DFT results

At the WC level, Ga<sub>2</sub>SeTe<sub>2</sub> (No. 44) (+2.25% strain along [100], no Poisson relaxation) shows a theoretical minimum vertical band gap of 0.947 eV. In the lab, unstrained Ga2SeTe2 (defect zincblende with ordered vacancy planes, F-43m) shows a band gap of 1.22 eV (optical transmission and reflectance).

According to DFT-HSE06, NdH2I (R-3m) (remark: 4f levels left out) has a theoretical E<sub>gap</sub> of 2.37 eV.